| crystal | space group | system | functional | volume [Å³ per atom] | measured |
|---|---|---|---|---|---|
| ClLuTe | Pmmn | - | r2SCAN+rVV10 | 31.2 | - |
| F8Na2U | I4/mmm | - | r2SCAN | 14.4 | - |
| LiPZn | P63mc | - | optPBE-vdW | 15.6 | LiPZn (F-43m): volume 16.08 Å³/atom (diffraction) |
| Ti4C3O | Cmmm | - | GFN1-xTB (tight binding) | 9.8 | - |
| ordered Mg0.6Zn0.2Cd0.2 | Imm2 | pressure: 1 GPa | PET-OMat-S (machine-learned potential) | 20.9 | - |
| ScPd3Sn | Cmcm | - | r2SCAN | 16.9 | - |
| MnAu8Zn6 | R-3 | - | r2SCAN | 17.6 | - |
| ordered Hf0.5Ti0.5S2 | P-3m1 | superlattice with 4/4 periodicity | HSE06+D3 | 21.1 | - |
| Co5Ta3 | Cmmm | pressure: 4 GPa | MACE-MPA-0 (machine-learned potential) | 13.0 | - |
| CoFeGa2Ir2Ti2 | P-4m2 | - | r2SCAN | 13.4 | - |
| LiAlSi3O8 | P-1 | - | r2SCAN | 11.7 | - |
| α-Be3N2 | - | - | r2SCAN | 6.7 | volume 6.75 Å³/atom (diffraction) |
| GaGeMo | P3212 | - | r2SCAN | 15.0 | - |
| AlCuRh2 | P4mm | - | r2SCAN | 13.1 | - |
| As3GaIn3P | Cm | biaxial ε∥ = +2%, (001) plane | PBEsol | 26.6 | - |
| Gd7Mo12O48Pr | Cm | - | r2SCAN | 17.5 | - |
| ordered Ge1.5Si1.5C | Pm | biaxial ε∥ = +1.5%, (001) plane | PBEsol | 16.3 | - |
| Ag3La2Pt3 | Amm2 | biaxial ε∥ = +3.6%, (001) plane | r2SCAN | 21.6 | - |
| Ga3HfIr4Y2 | P-4m2 | - | r2SCAN | 18.7 | - |
| GaSbO4 | F-43m | - | PBEsol | 25.0 | - |
| Zn2HgTe3 | I212121 | - | r2SCAN | 27.7 | - |
| AgSbTe | Pnma | - | PBEsol | 32.0 | - |
| C4TiV2W | Pmm2 | - | r2SCAN | 9.9 | - |
| Au5Ga2Zn5 | P-1 | - | r2SCAN | 16.9 | - |
| MnAu3Zn5 | P63/mcm | - | r2SCAN | 15.5 | - |
| Ba3P4Y2 | P21/m | - | r2SCAN | 30.2 | - |
| Ca3N6PuTh2 | C2/m | - | r2SCAN | 16.3 | - |
| FeNZr3 | Cmcm | - | r2SCAN | 16.4 | - |
| ZnV7O12 | P1 | - | r2SCAN+U | 9.8 | - |
| Na2NiO6Po | P-31c | - | r2SCAN+U | 12.3 | - |
| Sm2Co3Ge5 | Ibam | - | r2SCAN | 16.5 | - |
| Zr2AuIn2 | P-4m2 | - | r2SCAN | 21.8 | - |